Calculated properties

crystal	symmetry	system	measured	theory	result
Zn4SeS3	R3m	(11-20) surface	-	DFT (r2SCAN)	surface energy σ 0.5 J/m^2
cubic GeTe(100)/cubic PbS(100) stack	-	-	-	r2SCAN+rVV10	interface separation energy 0.59 J/m^2; shortest interfacial contact distance 2.71 Å
La3Cu4Al3In	R3m, no. 160	-	-	PET-OMat-S (machine-learned potential)	bulk modulus K 71 GPa
Sc3RuGa3Ge2	P-62m, no. 189	-	-	DFT (r2SCAN)	phonon resistivity ρ_ph perpendicular to c at T = 300 K 70.80 micro-ohm cm; ρ_c (phonon-limited, 300 K) 36.16 micro-ohm cm; electron-phonon coupling constant λ 0.231; mean free path of electrons at 300 K 7.169 nm
In2F3	C2/m, no. 12	-	-	DFT (r2SCAN)	energy above the convex hull 1 meV/atom; cohesive energy of the solid 3.73 eV/atom; theoretical density 5.29 g/cm3
rhombohedral nickel carbide	-	(0001) face, top layer half a layer of C, then 3 Ni	-	DFT (r2SCAN)	outward relaxation of surface C atoms relative to the slab center -0.20 Å
CdGaON	Pca21, no. 29	In substitutional on Cd	-	r2SCAN with HSE06 band edges	(+/0) CTL above the VBM 1.63 eV; donor ionization energy (+/0) 0.02 eV
Sn5SeTe4	R-3m	on the lattice of Pb5SeTe4	-	DFT (r2SCAN)	avg. NN distance r_NN 3.217 Å; avg. NN distance at the Sn site (6 neighbors) 3.232 Å
Ca3Al2Si2	Immm, no. 71	-	-	DFT (r2SCAN)	occupation n_3p per Al atom 2.6; occupied Al 3p band centre relative to E_F -2.87 eV; occupation n_3p per Si atom 3.8; occupied Si 3p band centre relative to E_F -2.25 eV
GaNb3(PO4)6	R3, no. 146	-	-	DFT (r2SCAN)	V_zz(Ga) 0.21 ×10²¹ V/m²; quadrupole asymmetry parameter for gallium 0.00; absolute value of the nuclear quadrupole coupling constant of gallium 0.884 MHz; highest Ga NQR frequency 0.442 MHz
RbGdO2	R-3m, no. 166	-	volume = 17.79 Å³/atom (diffraction)	CHGNet 0.3.0 (machine-learned potential)	V/N 18 Å³/atom
Cu2CdGeTe3Se	Cm, no. 8	T = 300 K	-	r2SCAN+rVV10	lattice thermal conductivity along the a axis 4.5 W m-1 K-1; b-direction phonon thermal conductivity k_ph 4.2 W m-1 K-1; c-axis lattice thermal conductivity 3.9 W m-1 K-1